Calculated properties

| formula | symmetry | case | theory | remark | result | experiment |
|---|---|---|---|---|---|---|
| zirconium iron silicide Zr$_4$Fe$_4$Si$_7$ | I4/mmm | - | DFT-r2SCAN | - | plasma energy 1.58 eV; Fermi velocity v$_F$ (rms) 1.88 ×10⁵ m/s; ρ$_{0λ}$ product 40.3 ×10⁻¹⁶ Ω m²; lowest plasma frequency ω$_p$ 1.32 eV; ω$_p$,max 2.01 eV; ρλ product along the best axis 26.3 ×10⁻¹⁶ Ω m² | - |
| Rh-Cu compound Rh$_2$Cu$_3$ | I4/mmm | P = 4 GPa | DFT-r2SCAN | - | V/N 12.3 Å³/atom | - |
| W | Pm-3n | (110) biaxial strain, ε = +1.2% | EAM (force field) | - | lowest Γ-point phonon frequency excluding acoustic modes (imaginary reported as negative) 93.27 cm-1 | - |
| hcp Al | P63/mmc | +1.6% uniaxial strain along [0001] | DFT-HSE06 | - | V/N 16.6 Å³/atom | unstrained Al (Fm-3m): volume 16.41 Å³/atom (diffraction) |
| lanthanum iridium telluride La$_4$IrTe$_3$ | Cmmm | - | r2SCAN+rVV10 | - | absorptive part of the interband relative permittivity at 0.5 eV 35; absorptive part of the interband relative permittivity at 0.75 eV 15; absorptive part of the interband relative permittivity at 1 eV 6.0; absorptive part of the interband relative permittivity at 1.25 eV 3.6; absorptive part of the interband relative permittivity at 1.5 eV 4.9; absorptive part of the interband relative permittivity at 2 eV 3.9 | - |
| Mn-Fe-Ni-Sn compound MnFeNiSn | F-43m | - | DFT-r2SCAN | - | plasma energy 3.52 eV; Fermi velocity v$_F$ (rms) 3.90 ×10⁵ m/s; ρ$_{0λ}$ product 16.6 ×10⁻¹⁶ Ω m²; current spin polarization 66 % | - |
| Zr-Au-Zn compound ZrAuZn | P6$_3$/mmc | - | DFT-HSE06 | - | V/N 17.6 Å³/atom | - |
| scandium sulfide Sc$_3$S | Cmcm | - | DFT-r2SCAN | - | CIELAB lightness L* 73; CIELAB a* 2; b* 2; C* 3 | - |
| rubidium sodium gallium iodide Rb$_2$NaGaI$_4$ | P2/m | - | DFT-r2SCAN | without LO-TO splitting | ω$_{max}$(Γ) 122 cm-1 | - |
| strontium hafnium tin oxide Sr$_2$HfSnO$_6$ | P2$_1$/c | electrons in the conduction band | HSE06 + SOC | - | maximum PF/τ at 300 K with a Seebeck coefficient of at least 100 μV/K in magnitude 2.7 ×10¹⁰ W/(m K² s); maximum PF/τ at 600 K with a Seebeck coefficient of at least 100 μV/K in magnitude 14 ×10¹⁰ W/(m K² s) | - |
| ordered MgGe$_{0.5}$Si$_{0.5}$N$_2$ | Pmn2$_1$ | - | r2SCAN + SOC | - | hole-band spin splitting 0.00 meV; spin splitting of the conduction band 0.00 meV | - |
| LiH4IO6·H2O | P-1 | - | r2SCAN+rVV10 and r2SCAN | - | dimensionless Fröhlich coupling strength for electrons 2.60; polaron binding energy for electrons 208 meV; electron effective mass including polaronic renormalisation 1.4 m0; Fröhlich coupling constant α for holes 6.00; average LO phonon energy 77 meV | - |
| cesium sodium thallium chloride Cs$_2$NaTlCl$_4$ | P2/m | - | r2SCAN+rVV10 | - | conduction-band effective mass 0.72 m0 | - |
| C$_8$H$_8$O$_4$Zn | P-1 | electrons in the conduction band | r2SCAN + SOC | - | max. power factor/τ (T = 300 K) 4.3 ×10¹⁰ W/(m K² s); max. power factor/τ (T = 600 K) 7.6 ×10¹⁰ W/(m K² s); max. power factor/τ (T = 900 K) 8.9 ×10¹⁰ W/(m K² s) | - |
| V2CSe2 | P-3m1 | - | r2SCAN+rVV10 | - | NN V–C separation 2.09 Å; NN V–Se separation 2.49 Å | - |
| Rb$_2$Ba$_6$Sb$_5$HO | I4/mcm | - | r2SCAN+rVV10 | - | magnitude of e²qQ/h at the O site 0.264 MHz; maximum oxygen nuclear quadrupole resonance (NQR) frequency 0.079 MHz; H-site V$_{zz}$ 0.27 ×10²¹ V/m²; EFG asymmetry (H) 0.00; magnitude of e²qQ/h at the H site 0.018 MHz; maximum hydrogen nuclear quadrupole resonance (NQR) frequency 0.014 MHz | - |
| amorphous B65Ba27Al8 oxide | - | - | DFT-r2SCAN | a learned potential made the glass | static dielectric constant 7.98 | - |
| SrHg(SeO3)2 | R-3 | - | DFT-r2SCAN | - | m$_e$* (∥ ab) 1.4 m0; effective mass of electrons along the crystallographic c axis 3.9 m0 | - |
| Ti4RuBi2 | I4/mcm | - | DFT-r2SCAN | - | V/N 20.6 Å³/atom | - |
| Sr$_4$NiPtZn$_2$N$_2$ | I4/mmm | - | PET-OMat-S (machine-learned potential) | - | G$_{VRH}$ 26.54 GPa; Young's modulus E in the Hill approximation 69.11 GPa; highest Γ-point phonon frequency of the simulation cell 796.2 cm-1; Sr$_2$NiZnN–Sr$_2$PtZnN mixing energy (P4/mmm endmembers as reference) -4.312 meV/atom; polycrystalline Poisson's ratio ν (Hill average) 0.302; speed of sound (longitudinal, polycrystalline) 4.045 km s⁻¹ | - |
| beryllium gallium telluride BeGa$_2$Te$_2$ | P3m1 | - | r2SCAN+rVV10 | - | V/N 25.2 Å³/atom | - |
| Ti-Nb-Fe compound Ti$_2$NbFe | P4/mmm | - | DFT-r2SCAN | - | d ln M/d ln V 5.14; bulk modulus B 137 GPa | - |
| Pt-Ag-Zn compound Pt$_3$AgZn$_2$ | P4/mmm | - | DFT-r2SCAN | - | calculated energy band gap 0.00 eV | - |
| cubic Sc$_2$O$_3$ | - | N-N pair (N$_{O}$–N$_{O}$) | DFT-HSE06 | the host may rearrange around N_O–N_O(+4) | net spin magnetic moment m$_s$ at defect charge +4 0 Bohr magnetons | - |